First-principles data

Within PBEsol with spin–orbit coupling, moncheite (PtTe2) is found to have a plasma energy of 4.5 eV, a root mean square Fermi speed of 0.64 ×10⁶ m/s, a coupling weighted logarithmic mean phonon energy of 12 meV, a coupling weighted root mean square phonon energy of 14 meV, a lambda times mean square phonon energy of 69 meV² and a phonon energy below which half of lambda lies of 14 meV. When it is measured, the plasma energy is 3.43 eV (in the basal plane, 10 K, Drude-Lorentz fit to infrared conductivity).
orthorhombic Cs2MnV2O6Br2 (space group No. 35) was studied in r2SCAN+U and HSE06, where its electronic permittivity equals 3.20, its ionic permittivity equals 9.80, its refractive index equals 1.79, its birefringence equals 0.085, its reflectance below the gap equals 0.080 and its electronic polarisability equals 29.2 Å³ per formula unit.
Within r2SCAN+rVV10, LaSnBi3 (space group Pbcm) is found to have a mean Bader charge (La) of 1.43 e, a mean Bader charge (Sn) of 0.10 e and a mean Bader charge (Bi) of -0.51 e.
Within SevenNet-0 (machine-learned potential), tetragonal Y6Ga2CN (space group No. 123) is found to have a formation energy of -0.78 eV per atom.
Within DFT (LDA), Rb2Au6SnSi (space group R3m) (remark: doubtful: it includes the strain energy of another functional's geometry) is found to have a formation energy of -0.20 eV per atom.
Within r2SCAN with spin–orbit coupling, trigonal barium calcium bismuth oxide (Ba3CaBi2O9) (space group No. 164) (remark: The undoped crystal's own electrons and holes change the coefficient by 10 μV/K or more up to 10¹⁹ per cm³ at 600 K and up to 10²⁰ at 900 K, and the second set's often at heavier doping and lower temperature too. Those values, of which some even have their sign reversed, hang on the gap, and on giving electrons and holes the same relaxation time. r2SCAN usually makes a gap too narrow. HSE06 gives these bands a gap of 1.38 eV) is found to have a undoped Seebeck coefficient (a, 300 K) of -697 μV/K, a undoped Seebeck coefficient (a, 600 K) of -340 μV/K, a undoped Seebeck coefficient (a, 900 K) of -231 μV/K, a undoped Seebeck coefficient (c, 300 K) of -671 μV/K, a undoped Seebeck coefficient (c, 600 K) of -327 μV/K and a undoped Seebeck coefficient (c, 900 K) of -218 μV/K.
orthorhombic strontium lanthanum rhodium arsenide (SrLa2Rh4As4) (space group No. 47) was studied in DFT (r2SCAN), where its resistivity times mean free path along worst axis equals 53.3 ×10⁻¹⁶ Ω m².
Within DFT (r2SCAN), a (100) slab of tetragonal hafnium silicide (Hf5Si4) (space group No. 92) (terminated by Si over a half layer of Hf and Hf2Si) is found to have an outer atoms move out from slab middle (Si) of 0.03 Å.
Within DFT (r2SCAN), tetragonal yttrium gallium telluride (Y4Ga2Te) (space group No. 122) is found to have a states at Fermi level with spin-orbit coupling of 0.17 per eV per atom.
orthorhombic Ta-Ni-Pt compound TaNiPt (space group No. 38) (1/1 superlattice) was studied in EAM (force field), where its volume equals 14.3 Å³ per atom.
Within DFT (r2SCAN), tetragonal vanadium phosphide (V3P2) (space group No. 83) is found to have a shear modulus of 115 GPa, a Young's modulus of 279 GPa, a Poisson ratio of 0.21, a density of 5.43 g/cm³, a hydrostatic bulk modulus of 158 GPa and a universal anisotropy index of 0.08.
wurtzite CdTe (space group No. 186) (under uniaxial strain of +0.5% in the [0001] direction) was studied in DFT (PBEsol), where its energy relative to the unstrained cell equals 0.106 meV/atom and its uniaxial stress, positive in tension equals 0.283 GPa.
orthorhombic copper hafnium silicide (Cu2HfSi) (space group No. 63) was studied in DFT (r2SCAN), where its plasma frequency equals 3.56 eV, its rms Fermi velocity equals 4.76 ×10⁵ m/s, its resistivity times mean free path equals 19.9 ×10⁻¹⁶ Ω m², its lowest plasma frequency equals 3.13 eV, its highest plasma frequency equals 4.06 eV and its resistivity times mean free path along best axis equals 16.0 ×10⁻¹⁶ Ω m².
Within DFT (r2SCAN), tetragonal lanthanum iridium zinc antimonide (La2Ir4ZnSb3) (space group No. 115) is found to have a shear modulus of 48.0 GPa, a Young's modulus of 130 GPa, a Poisson ratio of 0.35, a density of 11.7 g/cm³, a hydrostatic bulk modulus of 144 GPa and a universal anisotropy index of 0.25.
Within DFT (r2SCAN), monoclinic La-Ni-Au compound La3NiAu (space group No. 12) is found to have a states at Fermi level with spin-orbit coupling of 0.76 per eV per atom.
Within r2SCAN+rVV10, KLiNp2Se4 (space group Cmcm) is found to have a nearest neighbours (Li–Se) of 2.49 Å, a nearest neighbours (Np–Se) of 2.92 Å and a nearest neighbours (K–Se) of 3.29 Å.
Within DFT (r2SCAN), a neutral V_N center (next to 6 Sc) in trigonal yttrium scandium indium nitride (YSc4InN6) (space group No. 164) (simulation box of 36 atoms) is found to have a calculated widest gap near the Fermi level of 0.617 eV and a calculated gap between filled and empty levels of 0.000 eV.
Within DFT (PBEsol), Mo2RhCu (space group P4/mmm) is found to have an elastic constant C13 of 208.8 GPa, an elastic constant C33 of 357.7 GPa, an elastic constant C44 of 127.8 GPa, a Poisson's ratio (Hill average) of 0.338, a longitudinal speed of sound in a polycrystal of 5.984 km/s and a transverse speed of sound in a polycrystal of 2.962 km/s.
tetragonal GeSe2 (space group No. 122) (+3% (110) biaxial strain) was studied in PET-MAD-S 1.6 (machine-learned potential), where its volume equals 29.0 Å³ per atom.
Co2NiGa3 (space group P-3m1) was studied in DFT (r2SCAN), where its plasma frequency equals 4.21 eV, its rms Fermi velocity equals 5.49 ×10⁵ m/s, its resistivity times mean free path equals 16.0 ×10⁻¹⁶ Ω m², its lowest plasma frequency equals 3.87 eV, its highest plasma frequency equals 4.37 eV and its resistivity times mean free path along best axis equals 14.8 ×10⁻¹⁶ Ω m².
Within DFT (r2SCAN), half-Heusler ZrCoSb (space group No. 216) is found to have a calculated band gap of 1.22 eV.
Holes in the valence band of monoclinic tin telluride (Sn2Te5) (space group No. 12) was studied in r2SCAN with spin–orbit coupling (remark: The undoped crystal's own electrons and holes change the coefficient by 10 μV/K or more up to 10¹⁸ per cm³ at 300 K, up to 10¹⁹ at 600 K and up to 10¹⁹ at 900 K, and the second set's often at heavier doping and lower temperature too. Those values hang on the gap, and on giving electrons and holes the same relaxation time. r2SCAN usually makes a gap too narrow. HSE06 gives these bands a gap of 0.32 eV), where its highest power factor over relaxation time (with a coefficient of at least 100 microvolt per K, 300 K) equals 3.3 ×10¹⁰ W/(m K² s), its highest power factor over relaxation time (with a coefficient of at least 100 microvolt per K, 600 K) equals 8.0 ×10¹⁰ W/(m K² s) and its highest power factor over relaxation time (with a coefficient of at least 100 microvolt per K, 900 K) equals 36 ×10¹⁰ W/(m K² s).
Within DFT (r2SCAN), a statistically disordered mixed crystal of Ga0.367Al0.633N (space group No. 186) is found to have a mixing energy of 4.1 meV/atom, an interaction parameter of 0.035 eV per shared site, a density of 4.37 g/cm³ and a volume above Vegard's law of 0.1 %.
FeCuB metallic glass (atomic ratio Fe:Cu:B = 61:7:32) was studied in DFT (r2SCAN) (remark: a learned potential made the glass), where its density equals 7.197 g/cm³, its mean coordination equals 11.815, its mean bond length equals 2.396 Å and its formation energy equals 0.009 eV/atom.